DFT results

DFT-r2SCAN run on MnPd2 [Immm, orthorhombic] finished: energy of formation = -0.41 eV per atom
DFT-r2SCAN run on CaMn2Bi2 [P-3m1, trigonal] finished: density = 6.69 g/cm³, energy above competing phases = -12 meV/atom, cohesive energy = 3.04 eV/atom
r2SCAN+D4 run on N2H2O7Br2 [C2], no spin finished: energy of formation = -0.30 eV per atom
DFT-PBEsol run on TiGeO4 [P21/c, monoclinic] finished: mean electronic relative permittivity = 6.218, long-wavelength refractive index (mean over directions) = 2.494
DFT-PBEsol run on GaAl2N2As [I-4m2, tetragonal] finished: elastic constant C33 = 175.9 GPa, elastic constant C44 = 79.09 GPa, Poisson's ratio (Hill average) = 0.314, Vickers hardness (empirical estimate) = 8.465 GPa, longitudinal speed of sound in a polycrystal = 6.827 km/s, transverse speed of sound in a polycrystal = 3.553 km/s
HSE06@PBE run on (10-10) wurtzite ZnS surface, 9.8 Å film finished: computed smallest direct gap = 3.508 eV [measured: bulk ZnS (2H, P63mc): band gap = 3.91 eV (2 K, gap at Gamma)]
DFT-PBEsol run on fcc Ir [Fm-3m, cubic], -1.5% biaxial strain in the (001) plane finished: density of states within about 0.2 eV of the Fermi level = 0.873 states/eV per atom, mean Fermi velocity = 8.188 10⁵ m/s, Drude plasma energy (mean over directions) = 10.97 eV, Drude plasma energy (in the basal plane) = 10.88 eV, Drude plasma energy (along c) = 11.14 eV, resistivity times mean free path, ρλ (mean over directions) = 3.612 10⁻¹⁶ Ω m² [measured: Ir (Fm-3m): product of resistivity and mean free path = 3.8 10⁻¹⁶ Ω m² (film, 295 K, by Fuchs' model, Fuchs-Sondheimer fit of resistivity against thickness)]
PBE0@PBE run on β-Si3N4, -0.5% uniaxial strain along [0001] finished: computed smallest direct gap = 6.747 eV [measured: unstrained Si3N4 (Fd-3m): band gap = 5.05 eV]
DFT-PBEsol run on LuAl2 [Fd-3m, cubic], on the lattice of YAl2 finished: density of states within about 0.2 eV of the Fermi level = 0.594 states/eV per atom, Drude plasma energy (mean over directions) = 4.207 eV, resistivity times mean free path, ρλ (mean over directions) = 14.05 10⁻¹⁶ Ω m²
DFT-PBE run on KClO4 [I41/a, tetragonal] finished: volume = 16.3 Å³ per atom [measured: KClO4 (Pnma): volume = 14.80 Å³/atom (120 K, diffraction)]
DFT-PBE run on Al2V2O(BO3)3 [P321, trigonal] finished: volume = 11.2 Å³ per atom
DFT-HSE06 run on NaAlS2 [R-3m, rhombohedral] finished: energy of formation = -1.31 eV per atom
DFT-PBE run on (110) CsCl-type LuPd surface [Pm-3m, cubic] finished: work function = 3.45 eV
DFT-HSE06 run on Rb2NaGaSb2 [Ibam, orthorhombic] finished: computed least direct gap = 1.35 eV
DFT (LDA) run on LiSbTi2S6 [R3, rhombohedral] finished: computed widest gap near the Fermi level = 0.528 eV, computed gap between filled and empty levels = 0.528 eV
r2SCAN+U run on TlTiCl3 [P-1, triclinic] finished: density = 4.48 g/cm³, energy above competing phases = -18 meV/atom
DFT-r2SCAN run on CaThSe2 [R-3m] finished: width of the clear window above the lowest plasmon = 0.00 eV, width of the hyperbolic range of photon energy = 0.27 eV, chroma C* = 11, lightness L* = 53, redness a* = 10, yellowness b* = -6
DFT-r2SCAN run on Tc2BH [P63/mmc, hexagonal] finished: density = 9.39 g/cm³, cohesive energy = 5.51 eV/atom, states at Fermi level = 0.26 per eV per atom
r2SCAN+rVV10 run on Na2SnBi [P4/mmm, tetragonal] finished: reflectance at 633 nm = 68 %, contrast of the reflectance between polarisations at 633 nm = 85 points
DFT-r2SCAN run on Cs2SrMgH6 [Fm-3m, cubic] finished: energy of formation = -0.40 eV per atom
SCAN run on LuNbO4 [Cmmm, orthorhombic] finished: volume = 12.7 Å³ per atom
r2SCAN+rVV10 run on Cs2HfF6 [P-3m1, trigonal] finished: bulk modulus = 30 GPa
HSE06@PBE run on Ga2AlAs3 [I-4m2, tetragonal] finished: computed band gap = 1.62 eV
DFT-PBEsol run on B1 SrS finished: density = 3.722 g/cm³, mean distance to the nearest neighbour = 2.989 Å, lattice constant a = 5.978 Å, mean distance from the S site to its 6 nearest neighbours = 2.989 Å [measured: density = 3.7 g/cm³ (NaCl type), a = 6.024 Å (powder, X-ray diffraction)]